CaFe3O(PO4)3 (P21/m) was studied in r²SCAN+U, where its percent change of axes for 1 percent of volume (a) equals 0.54, its percent change of axes for 1 percent of volume (b) equals 0.18 and its percent change of axes for 1 percent of volume (c) equals 0.27.
Experimentally, DyVO4 (I41/amd) has a band gap of 3.72 eV (powder, diffuse reflectance). DyVO4 (I41/amd) (on the r2SCAN structure) was studied in LC-ωPBE (remark: 4f levels left out), where its calculated band gap equals 9.96 eV.
Within r2SCAN meta-GGA, Ag2NdSi2 (I4/mmm) is found to have a mean Bader charge (Nd) of 1.57 e, a mean Bader charge (Ag) of -0.37 e and a mean Bader charge (Si) of -0.42 e.
Within r2SCAN meta-GGA, chalcopyrite CuFeS2 is found to have an isochoric specific heat at 298 K of 0.489 J/(g K).
Within DFT (PBEsol), FGaK2O2 (P-3m1) is found to have a volume of 13.4 Å³/atom.
ordered Ba0.5Sr0.25Ca0.25 (Pmmm) was studied in r2SCAN meta-GGA, where its unscreened plasma energy of free electrons equals 2.21 eV, its least unscreened plasma energy over polarisations equals 2.06 eV, its lowest plasmon equals 7.19 eV, its plasmonic quality −ε1/ε2 at 633 nm equals 0.79, its sunlight absorbed by an opaque piece equals 42 % and its daylight through a 10 nm film equals 54 %.
C15H15ClN4O4 (P-1) was studied in r²SCAN+rVV10 shifted to the HSE06 gap, where its refractive index at 589 nm (at 52° from b) equals 1.57, its refractive index at 589 nm (at 31° from a) equals 1.97 and its refractive index at 589 nm (at 32° from c) equals 4.02.
ordered Ba0.5Sr1.5ScTaO6 (Pn-3) was studied in r2SCAN meta-GGA (remark: without LO-TO splitting), where its top optical phonon equals 832 cm-1.
a PtSe2 (0001)/YGe (001) junction was studied in r²SCAN+rVV10, where its work of separation equals 0.91 J/m², its shortest distance across equals 2.42 Å and its contact potential equals 1.68 eV.
CsVP2O7 (P21/c) was studied in r²SCAN+U, where its other spins edge below the valence band top equals 1.66 eV and its other spins edge above the conduction band bottom equals 1.28 eV.
Experiment gives Cd0.25Zn0.75Se (alloy, F-43m) a band gap of 2.46 eV (film, 15 K, photoluminescence). ordered Cd0.25Zn0.75Se (P-4m2) was studied in GW (G0W0@r²SCAN), where its calculated band gap equals 2.36 eV.
a Bi2Se3O10 (110)/Si (111) junction, fit 3 was studied in r²SCAN+rVV10, where its shortest distance across equals 1.65 Å.
Within r²SCAN+rVV10, C18H8F6N2 (P2_1/c) is found to have a mean Bader charge (C) of 0.32 e, a mean Bader charge (H) of 0.10 e, a mean Bader charge (N) of -1.23 e and a mean Bader charge (F) of -0.68 e.
C12H12FN5O3 (P-1) was studied in r²SCAN+rVV10, where its nearest neighbours (H–O) equals 0.97 Å, its nearest neighbours (H–N) equals 1.02 Å, its nearest neighbours (C–H) equals 1.08 Å, its nearest neighbours (C–O) equals 1.26 Å, its nearest neighbours (C–N) equals 1.31 Å and its nearest neighbours (C–F) equals 1.35 Å.
amorphous Al2O3–SrO–ZrO2 (69.5 mol% Al2O3, 22 mol% SrO, 8.5 mol% ZrO2) was studied in r²SCAN+rVV10 (remark: a learned potential made the glass; this method failed its lab check; its conductivities tend to be low), where its Allen-Feldman thermal conductivity at 300 K equals 1.18 W/(m K) and its thermal diffusivity at 300 K equals 0.504 mm²/s.
Within r²SCAN+rVV10 with HSE06 band edges, C2/c CaGa4O7(100) on Pm-3m CsCl(100) is found to have a valence offset (film less substrate) of -0.407 eV and a conduction offset (film less substrate) of -2.51 eV.
C5K2N8O9 (P-1) was studied in r2SCAN meta-GGA, where its electron density of states mass equals 15 m_e, its effective density of conduction states at 300 K equals 1.5e+21 per cm³, its distance to the next conduction band equals 0.12 eV, its hole mass equals 18 m_e, its hole density of states mass equals 11 m_e and its effective density of valence states at 300 K equals 9.1e+20 per cm³.
Ag3AsCa3Sb2 (P-62m) was studied in r2SCAN meta-GGA, where its field gradient Vzz (Ca) equals 0.66 ×10²¹ V/m², its field gradient's asymmetry (Ca) equals 0.12, its quadrupole coupling size (Ca) equals 0.651 MHz, its highest NQR line (Ca) equals 0.139 MHz and its field gradient Vzz (Ag) equals 2.64 ×10²¹ V/m².
Within r²SCAN+rVV10, Cs8PoSb2 (Immm) is found to have an energy above hull of 3 meV/atom, a cohesive energy of 2.02 eV/atom, a density of 4.53 g/cm³ and a formation energy with spin-orbit coupling of -0.712 eV/atom.
Within HSE06+D3(BJ), Ge2Y3 (R-3m) is found to have a volume of 28.5 Å³/atom.
Within r2SCAN meta-GGA, AsAu3Sn4 (Cmmm) is found to have an elastic constant (C44) of 12.6 GPa, an elastic constant (C55) of 58.8 GPa and an elastic constant (C66) of 8.7 GPa.
Within r2SCAN meta-GGA, an orthorhombic Ruddlesden–Popper La4Ni3O10(010) slab (Cmce) (outermost layer O, subsurface La) is found to have a tensile surface stress averaged over directions of 2.4 N/m.
Within DFT (PBEsol), ordered Cs0.5Na0.5MgAs (P4mm) is found to have a calculated smallest direct gap of 0.850 eV.
InS3Si (P-31m) was studied in HSE06 hybrid DFT, where its calculated least direct gap equals 2.92 eV and its calculated band gap with spin-orbit coupling equals 2.10 eV.